DFT results

| Crystal | Symmetry | Case | Method | Remark | Result | expt. |
|---|---|---|---|---|---|---|
| Ti3AlO | Cmcm | - | HISS | - | density of states within about 0.4 eV of the Fermi level 0.401 states/eV per atom | - |
| ordered Mg₀.₅Cd₀.₂₅Zn₀.₂₅Te | I4̄2m, No. 121 | - | r2SCAN | - | electron effective mass 0.16 electron masses | - |
| Y₃Zn₂Ga | P4/mmm, No. 123 | - | PBEsol | - | volume 21.9 Å³ per atom | - |
| Mo substituting for Ti at the C49-TiSi₂(010)/Si(001) interface | - | 1.69×10¹⁴ per cm² | HSE06 | an idealized interface; the same calculation in r2SCAN failed its lab check | shift of the electron barrier (doped less clean) -0.03 eV | - |
| Cu2GaAlSe4 | I-4 | - | r2SCAN | - | density 5.16 g/cm³; energy above competing phases 1 meV/atom; cohesive energy 3.70 eV/atom | - |
| Zr₆SiGe₅ | C2, No. 5 | - | PBEsol | - | density of states within about 0.4 eV of the Fermi level 0.361 states/eV per atom | - |
| ordered In₁.₅Al₀.₅Cl₃ | Cmc2₁, No. 36 | - | r²SCAN+rVV10 | - | energy above hull 42 meV/atom; cohesive energy 3.28 eV/atom; density 3.12 g/cm³ | - |
| MgCo₅MnO₁₂ | P1, No. 1 | - | r²SCAN+U+rVV10 | - | electron effective mass 5.60 electron masses | - |
| Y₆SnSb₂Te₃ | C2/m, No. 12 | - | r²SCAN+rVV10 | - | nearest neighbours (Y–Sn) 3.01 Å; nearest neighbours (Y–Sb) 3.04 Å; nearest neighbours (Y–Te) 3.13 Å | - |
| Fe₂P₂O₇·2H₂O | P2₁/c, No. 14 | - | r²SCAN+U | - | magnetic moment 0.00 μB per atom | - |
| CuAu-ordered copper indium diselenide | - | - | PBEsol+D3(BJ) | - | elastic constant C44 30.30 GPa; Poisson's ratio (Hill average) 0.359; longitudinal speed of sound in a polycrystal 4.058 km/s; transverse speed of sound in a polycrystal 1.903 km/s; elastic Debye temperature 223.1 K | CuInSe2 (I-42d): Poisson's ratio = 0.35 (polycrystal, 295 K, from pulse-echo speeds of sound), transverse speed of sound = 1.982 km/s (polycrystal, 295 K, ultrasonic pulse-echo), Debye temperature = 222 K (limit T to 0 K); CuInSe2 (diamond-like, I-42d): longitudinal speed of sound = 3.77 km/s (literature experiment) |
| La₂Fe₂Sn₂C | C2/m, No. 12 | - | r2SCAN | - | magnetic moment 0.00 μB per atom | - |
| tetragonal scheelite BiVO4 | I41/a | - | r²SCAN with spin–orbit coupling | - | valence spin splitting 0.00 meV; valence spin splitting coefficient α 0.00 eV Å; conduction spin splitting 0.00 meV; conduction spin splitting coefficient α 0.00 eV Å | - |
| barium tantalum oxynitride | P4/mmm, No. 123 | - | r2SCAN | - | electrons per atom (filled shells, Ba 5p) 5.9; band centre from the valence band top (filled shells, Ba 5p) -11.67 eV; electrons per atom (filled shells, Ta 5d) 2.5; band centre from the valence band top (filled shells, Ta 5d) -4.37 eV; electrons per atom (filled shells, O 2p) 5.0; band centre from the valence band top (filled shells, O 2p) -4.23 eV | - |
| amorphous Zr-Te-O (cation ratio Zr:Te = 39:61) | - | - | r²SCAN with HSE06's shift | a learned potential made the glass | calculated Tauc gap 3.737 eV; refractive index at 633 nm 2.110 | - |
| vanadium(III) oxychloride | Pmmn, No. 59 | - | r²SCAN+U+rVV10 | - | mean phonon frequency (V) 278 cm-1; mean phonon frequency (O) 460 cm-1; mean phonon frequency (Cl) 193 cm-1 | - |
| Im-3m Ta(100) on P3221 SiO2(01-11) | - | - | r²SCAN+rVV10 with HSE06 band edges | this method failed a lab check: a barrier's change between two metals on one substrate | electron barrier 2.57 eV; hole barrier 5.29 eV | - |
| In2B4As3N3 | P3m1 | - | r2SCAN | - | density of states within about 0.4 eV of the Fermi level 0.132 states/eV per atom | - |
| WFe₄Pt | F4̄3m, No. 216 | - | r2SCAN | - | interband ε2 (3 eV) 20; interband ε2 (5 eV) 13 | - |
| BaPd₂SbAs | I4/mmm, No. 139 | - | r2SCAN | - | elastic constant (C11) 128 GPa; elastic constant (C12) 52.2 GPa; elastic constant (C13) 54.0 GPa; elastic constant (C33) 130 GPa; elastic constant (C44) 42.4 GPa; elastic constant (C66) 29.0 GPa | - |
| W₂Fe₃Ir₄ | C2/m, No. 12 | - | r2SCAN | - | field gradient Vzz (W) 4.76 ×10²¹ V/m²; field gradient's asymmetry (W) 0.87 | - |
| rutile SnO2 | P42/mnm | N on O's site next to Sb on Sn's site | HSE06 | shallow levels aren't counted | lowest stable charge 0 e | - |
| monoclinic Bi₂O₃ (010) grown on hexagonal MoSe₂ (0001) | - | - | r²SCAN+rVV10 | - | work of separation 0.28 J/m²; shortest distance across 3.12 Å; interface dipole -0.14 eV | - |
| FeNi | I4₁/amd, No. 141 | - | r2SCAN | - | density 8.46 g/cm³; energy above competing phases 47 meV/atom; cohesive energy 4.71 eV/atom; states at Fermi level 0.82 per eV per atom | FeNi (tetrataenite, P4/mmm): density = 8.28 g/cm³ |